Within DFT-PBE, YNi$_4$B$_4$ in P4$_2$/nmc is found to have a V/N of 9.9 Å³ per atom.
LiMnP in P4/nmm was studied in DFT-r2SCAN, where its V/N equals 16.4 Å³ per atom.
Within GFN1-xTB (tight binding), GaN (-0.75% (0001) biaxial strain) is found to have a V/N of 12.8 Å³ per atom. When unstrained GaN (P63mc) is measured, the volume is 11.52 Å³/atom (diffraction).
Within r²SCAN+U, Ba$_{14}$Mn$_{15}$GeO$_{35}$ in F23 is found to have a V/N of 16.8 Å³ per atom.
Within DFT-r2SCAN, α-GeTe in R3m (-0.8% biaxial strain in the (0001) plane) is found to have a V/N of 27.7 Å³ per atom. Experiment gives unstrained GeTe (Fm-3m) a volume of 26.81 Å³/atom (diffraction).
Within r²SCAN+rVV10, GdNiGa4 in Cmcm is found to have a V/N of 16.8 Å³ per atom.
Within r²SCAN+rVV10, TiRhSn in F$\bar{4}$3m is found to have a V/N of 19.1 Å³ per atom.
Within DFT-PBEsol, LaAuGe in P6$_3$mc is found to have a V/N of 23.0 Å³ per atom. Experimentally, it has a volume of 23.45 Å³/atom (diffraction).
ordered BeTe$_{0.5}$Se$_{0.5}$ in Pna2$_1$ was studied in DFT-HSE06, where its V/N equals 19.6 Å³ per atom.
alpha-Sn in Fd$\bar{3}$m was studied in GFN1-xTB (tight binding), where its V/N equals 34.4 Å³ per atom. Experiment gives it a volume of 34.19 Å³/atom (diffraction).
CsFeF5 in P4/m was studied in r²SCAN+U, where its V/N equals 17.9 Å³ per atom.
Within DFT-PBEsol, Mg2RhGa in Fm-3m is found to have a V/N of 15.9 Å³ per atom.
Cr2S2ICl in Pmm2 was studied in r²SCAN+rVV10, where its V/N equals 22.8 Å³ per atom.
Within DFT-r2SCAN, FeOs$_3$ in P6$_3$/mmc is found to have a V/N of 13.3 Å³ per atom.
KLaPt4 in R-3m was studied in r²SCAN+rVV10, where its V/N equals 19.6 Å³ per atom.
Within r²SCAN+rVV10, CoPtS$_2$Br$_2$ in P$\bar{3}$m1 is found to have a V/N of 21.5 Å³ per atom.
cubic TiC (under 6 GPa pressure) was studied in GFN1-xTB (tight binding), where its V/N equals 9.6 Å³ per atom. In the lab, TiC (Fm-3m) at ambient pressure shows a volume of 10.13 Å³/atom (diffraction).
NaMnF$_3$ in Pna2$_1$ was studied in r²SCAN+U, where its V/N equals 12.6 Å³ per atom. Measurements on NaMnF3 (Pnma) find a volume of 12.76 Å³/atom (diffraction).
Within DFT-r2SCAN, ZrCd in Pmma is found to have a V/N of 21.5 Å³ per atom.
half-Heusler NbIrGe was studied in DFT-r2SCAN, where its V/N equals 17.9 Å³ per atom. Measurements on NbIrGe (Pnma) find a volume of 15.52 Å³/atom (diffraction).
Within DFT (LDA), ordered NaInSe$_{1.5}$S$_{0.5}$ in Cm is found to have a V/N of 22.0 Å³ per atom.
ordered Mg$_{0.5}$Zn$_{0.5}$O in P4/mmm was studied in PW91, where its V/N equals 9.9 Å³ per atom.
NaMgBi in P4/nmm was studied in DFT-PBE, where its V/N equals 29.6 Å³ per atom.
pyrite-type RuTe$_2$ was studied in DFT-PBEsol, where its V/N equals 21.6 Å³ per atom. Measurements on it find a volume of 21.75 Å³/atom (diffraction).
NbSeI$_3$ in C2/c was studied in r²SCAN+D4, where its V/N equals 34.7 Å³ per atom.
Within DFT-r2SCAN, RhB in P63/mmc is found to have a V/N of 10.1 Å³ per atom.
BeSnF4 in P21 was studied in DFT-r2SCAN, where its V/N equals 14.4 Å³ per atom.
Within DFT-PBEsol, zinc-blende BeS in F$\bar{4}$3m (uniaxial strain ε = +0.5% along [110]) is found to have a V/N of 14.2 Å³ per atom.
rock-salt CaS was studied in PET-OMat-S (machine-learned potential), where its V/N equals 23.4 Å³ per atom. When CaS (Fm-3m) is measured, the volume is 23.03 Å³/atom (diffraction).
Within DFT-r2SCAN, Sc$_2$PC$_2$ in I4/mmm is found to have a V/N of 12.7 Å³ per atom.
SnSi3 in P3m1 (+1% biaxial strain in the (0001) plane) was studied in PET-MAD-S 1.6 (machine-learned potential), where its V/N equals 23.9 Å³ per atom.
Within EAM (force field), cubic ZrAl$_3$ is found to have a V/N of 18.4 Å³ per atom. In experiments on ZrAl3 (I4/mmm), the volume is 17.34 Å³/atom (diffraction).